First-principles data

## FeV2O4 (space group Fd-3m)
DFT (PBEsol) results
Fe spin moment: 2.99 μ_B
V spin moment: 1.40 μ_B
lab value: ordered moment 0.85 μB (spinel, for V)

## pyrite FeS2 (space group Pa-3)
r2SCAN meta-GGA results
Fe spin moment: 0.00 μ_B